Crystal & Symmetry & System & experiment & Functional & Cell volume per atom [Å³/atom] \\
\hline
Fe$_4$TmBaO$_7$ & P2$_1$, monoclinic & - & - & r2SCAN+U & 13.7 \\
ScZrLa$_2$Ge$_2$ & Immm, orthorhombic & at p = 8 GPa & - & DFT-PBEsol & 22.2 \\
Mg$_2$PN$_3$ & Cmc2$_1$, orthorhombic & biaxial ε$_∥$ = -1%, (100) plane & unstrained Mg2PN3 (Cmc21): volume 10.87 Å³/atom (diffraction) & TM & 10.6 \\
ilmenite-type SnZnO$_3$ & - & - & - & DFT-HSE06 & 11.4 \\
GaAgSO & Pc, monoclinic & P1-type order, 50% pairs of dissimilar atoms & - & DFT-PBEsol & 16.8 \\
WAcO$_4$Br & C2/m, monoclinic & - & - & DFT-r2SCAN & 21.6 \\
VO$_2$F & C2/c, monoclinic & - & - & r2SCAN+U+rVV10 & 12.7 \\
Cd8SeSTe6 & Pm & - & - & PET-OMAD-S (machine-learned potential) & 32.2 \\
Y$_3$Si$_6$N$_{11}$ & P4bm, tetragonal & - & - & DFT-HSE06 & 11.8 \\
Ho2NiAl8 & P4/mmm, #123 & - & - & DFT-r2SCAN & 17.6 \\
Hf2Ni2Ga & Cmmm & - & - & DFT-r2SCAN & 15.9 \\
Co(H3PO4)2(H2PO4)2 & P-1 & - & - & r2SCAN+U+rVV10 & 9.3 \\
C$_{16}$H$_{14}$N$_4$O$_5$ & P-1, triclinic & - & - & r2SCAN+rVV10 & 9.6 \\
Tl$_2$SiS$_3$ & C2/m, monoclinic & - & - & r2SCAN+rVV10 & 26.0 \\
Zn$_2$La & Imma, orthorhombic & - & volume 23.00 Å³/atom (diffraction) & DFT-r2SCAN & 22.1 \\
Zn$_4$CoZr & Pmma, orthorhombic & - & - & DFT-r2SCAN & 14.9 \\
Ag3Cu2 & Fmmm & - & - & HSEsol & 14.8 \\
TiZr$_2$Se$_6$ & C2/m, monoclinic & - & - & r2SCAN+rVV10 & 24.5 \\
ordered HgGa$_{0.5}$Al$_{0.5}$ & C2/m, monoclinic & - & - & DFT-r2SCAN & 20.7 \\
Sc2Rh2Al & Immm & - & - & DFT-r2SCAN & 17.5 \\
CuLi$_8$ & I4/mmm, tetragonal & - & - & PET-OMat-S (machine-learned potential) & 17.5 \\
Hf3Si & Pm-3m & - & - & PET-OMat-S (machine-learned potential) & 19.4 \\
CsBCl$_4$ & P4$_2$/nmc, tetragonal & - & - & r2SCAN+rVV10 & 29.3 \\
half-Heusler BiPdGd & - & - & - & r2SCAN+D3 & 24.9 \\